According to r2SCAN+rVV10, RaNiI6 [R-3m] has a net magnetic moment of 0.04 μB per atom. At the r2SCAN+rVV10 level, rock-salt LaSb shows a net magnetic moment of 0.00 μB per atom. At the HSE level, Be2PdS3 [P-4m2] shows a net magnetic moment of 0.00 μB per atom. At the r²SCAN level, VMnRh2 [Fm-3m] shows a net magnetic moment of 1.46 μB per atom. According to GGA-PBEsol, LuY2Al [P4/mmm] has a net magnetic moment of 0.00 μB per atom. At the r²SCAN level, Nb7O11 [P-4m2] shows a net magnetic moment of 0.00 μB per atom. According to r²SCAN, Hf3Zr5Si8O32 [P2] has a net magnetic moment of 0.00 μB per atom. At the r2SCAN+rVV10 level, Pb(SCN)Cl [Pnma] shows a net magnetic moment of 0.00 μB per atom. According to HSE, TlCaCl3 [Pm-3m] has a net magnetic moment of 0.00 μB per atom. At the r2SCAN+U level, CrW2O6 [Cm] shows a net magnetic moment of 0.67 μB per atom. According to r2SCAN+U, VSiF6 [R-3] (remark: the magnetic order is undecided) has a net magnetic moment of 0.38 μB per atom. According to GGA-PBE, La2MnRhO6 [P21/c] has a net magnetic moment of 0.40 μB per atom. Measurements on LaRh0.5Mn0.5O3 (perovskite, partially B-site disordered, Pnma) find a saturation moment per atom of 0.34 μB (film, 10 K, SQUID magnetometry). According to GGA-PBE, KCrI4 [R-3] has a net magnetic moment of 0.50 μB per atom. At the GGA-PBE level, ThSe [Fm-3m] shows a net magnetic moment of 0.00 μB per atom. According to r²SCAN, AuReO4 [C2/c] has a net magnetic moment of 0.00 μB per atom. At the rev-vdW-DF2 level, NaNb2O4Br3 [Cmm2] shows a net magnetic moment of 0.00 μB per atom.